formula & symmetry & case & method & remark & result & experiment \\
\hline
C$_4$H$_8$N$_{12}$O$_6$ & P2$_1$/c, no. 14 & - & r²SCAN+rVV10 & - & m$_e$* 4.60 m₀ & - \\
Mg$_2$YNbO$_6$ & R3, no. 146 & fixed Mg$_2$ScNbO$_6$ cell & GGA-PBEsol & without LO-TO splitting & highest phonon wavenumber at q = 0 (without LO–TO splitting) 755 cm^-1 & - \\
BaNiIrO6 & P312 & - & r²SCAN+U & - & ΔE$_{hull}$ 64 meV atom⁻¹; D$_{calc}$ 6.30 g/cm^3; ΔH$_f$ (incl. SOC) -1.397 eV atom⁻¹ & - \\
K2MnIn2O6 & C2/m & - & HSE & - & max. abs. magnetic moment per Mn atom (within atomic spheres) 2.77 Bohr magnetons & - \\
C$_{10}$H$_6$F$_4$O$_4$ & P2$_1$/c, no. 14 & - & r²SCAN+rVV10 & - & stiffness matrix element C$_{44}$ 6.8 GPa; stiffness matrix element C$_{55}$ 2.8 GPa; stiffness matrix element C$_{66}$ 9.0 GPa; stiffness matrix element C$_{15}$ 0.5 GPa; stiffness matrix element C$_{25}$ 0.5 GPa; stiffness matrix element C$_{35}$ -0.6 GPa & - \\
chalcopyrite zinc silicon phosphide(1 0 0) slab & - & - & r²SCAN & - & specific surface energy 1.1 J/m2 & - \\
rhombohedral B4C & R-3m & - & PET-OMat (a learned potential that was trained on PBE), at its own relaxed structure and not DFT's & - & formation energy from the elements 0.0 eV atom⁻¹ & formation enthalpy = -73.6 kJ/mol, or -0.153 eV/atom \\
Pd$_4$Pt$_2$Au & C2/m, no. 12 & - & r²SCAN & - & Pd 4d partial density of states at the Fermi level per eV per Pd atom 1.40; Pt 5d partial density of states at the Fermi level per eV per Pt atom 1.81; Au 5d partial density of states at the Fermi level per eV per Au atom 0.43 & - \\
MgCu8In3 & P3m1 & - & r²SCAN & - & principal EFG component V$_{zz}$ at the Mg site -0.52 ×10²¹ V/m²; Mg quadrupolar asymmetry parameter η$_Q$ 0.00; Mg NQCC (absolute value) 2.52 MHz; maximum magnesium nuclear quadrupole resonance (NQR) frequency 0.757 MHz & - \\
NbPt$_2$ & I4/mmm, no. 139 & - & r²SCAN & - & G-modulus 79.2 GPa; E-modulus 215 GPa; Poisson's ratio 0.36; D$_{calc}$ 16.5 g/cm^3; bulk modulus of elasticity 254 GPa; elastic anisotropy (universal index) 3.1 & - \\
Ca$_2$Ru$_2$Al$_2$B & C2/m, no. 12 & - & r²SCAN & - & formation energy from the elements -0.4 eV atom⁻¹ & - \\
Ba$_3$Sc$_2$HfO$_9$ & P$\bar{3}$m1, no. 164 & - & r²SCAN & - & Ba 5d partial density of states at the Fermi level per eV per Ba atom 0.047; Sc 3d partial density of states at the Fermi level per eV per Sc atom 0.033; Hf 5d partial density of states at the Fermi level per eV per Hf atom 0.025; O 2p partial density of states at the Fermi level per eV per O atom 0.76 & - \\
Sr$_2$Bi$_2$Te$_5$ & P$\bar{3}$m1, no. 164 & - & HSE & - & calculated energy band gap 1.1 eV & - \\
La$_2$AgGa$_{10}$ & I4/mmm, no. 139 & - & r²SCAN & - & mean Bader effective charge Q$_B$ of La 1.49 e; mean Bader effective charge Q$_B$ of Ag -0.59 e; mean Bader effective charge Q$_B$ of Ga -0.24 e & - \\
sinoite (disilicon dinitride oxide) & - & - & B3LYP & - & orientation-averaged shear modulus G 104 GPa; E (polycrystalline average) 254 GPa; polycrystalline Poisson's ratio ν 0.226; elastic stiffness constant C$_{11}$ 346 GPa; elastic stiffness constant C$_{12}$ 102 GPa; elastic stiffness constant C$_{13}$ 66.6 GPa & shear modulus = 92 GPa (ceramic, hot-pressed), Young's modulus = 220 GPa (ceramic, hot-pressed), Poisson's ratio = 0.2 (ceramic, extrapolated to zero porosity, MgO additive, ultrasonic phase comparison) \\
Ca$_3$PN & Pnma, no. 62 & at a temperature of 600 K & r²SCAN & - & force from third-order IFCs as % of that from second-order IFCs at classical thermal displacements 23; 4ph percentage of the scattering rate of heat-carrying modes 18; off-diagonal contribution to lattice thermal conductivity in percent 31 & - \\
PbSn$_2$ZnTe$_4$ & Pmm2, no. 25 & - & r²SCAN & - & lattice parameter a 4.418 Å; b lattice parameter 6.337 Å; unit cell dimension c 9.137 Å; D$_{calc}$ 6.623 g/cm^3; mean nearest-neighbour distance 2.959 Å; shortest Te–neighbor distance in the first coordination shell 2.649 Å & - \\
Fe$_7$Ni & Pmmm, no. 47 & ε$_{biax}$ = +2% in the (100) plane & GGA-PBEsol & - & net spin moment 2.2 μB per atom & - \\
C$_8$H$_6$Br$_2$CuN$_2$ & C2/m, no. 12 & - & r²SCAN+rVV10 & - & cell volume per atom 11 Å³ per atom & volume = 11.80 Å³/atom (138 K, diffraction) \\
Nd$_2$MgSnO$_6$ & P2$_1$/c, no. 14 & - & HSE & - & clamped-ion dielectric permittivity ε(∞) 3.93; refractive index 1.98; refractive index anisotropy (Δn) 0.043; normal-incidence reflectivity from ε$_∞$ 0.109; optical polarizability 14.9 Å³ per formula unit & - \\
ordered Cd$_{0.5}$Hg$_{0.5}$Se & P1, no. 1 & Al replacing Hg (site 1 of 2), 1 out of 8 & HSE & - & substitution energy E$_{sub}$ -0.9 eV & - \\
Y$_4$AlSe$_3$ & Pm$\bar{3}$m, no. 221 & - & r²SCAN & - & Y 4d partial density of states at the Fermi level per eV per Y atom 0.47; Al 3p partial density of states at the Fermi level per eV per Al atom 0.26; Se 4p partial density of states at the Fermi level per eV per Se atom 0.046 & - \\
Mg$_2$PbGeP$_4$ & I$\bar{4}$, no. 82 & - & GGA-PBEsol & - & hole effective mass m$_h$* harmonically averaged over directions 0.347 m₀ & - \\
AlIrNiY$_2$ & Imm2 & - & r²SCAN & - & formation energy from the elements -0.8 eV atom⁻¹ & - \\